Computed values

Crystal & Space group & Method & Mean linear thermal expansion coefficient at 300 K [10⁻⁶/K] & Mean Grüneisen parameter at 300 K & Heat capacity at constant pressure at 300 K [J/(mol K)] & Entropy at 298.15 K [J/(mol K)] & experiment \\
\hline
NaCl-type strontium telluride (SrTe) & - & DFT (PBEsol) & 15.20 & 1.450 & 49.90 & 91.54 & - \\
rock-salt RbBr & Fm-3m & DFT (PBE) & 44.16 & 1.659 & 52.72 & 111.52 & linear thermal expansion coefficient = 36.9 10⁻⁶/K (NaCl structure, 300 K, X-ray), Grüneisen parameter = 1.42 (NaCl structure, from thermal data), heat capacity = 12.7 cal/(mol K) (298 K), standard entropy = 110 J/(mol K) (298.15 K, evaluated compilation) \\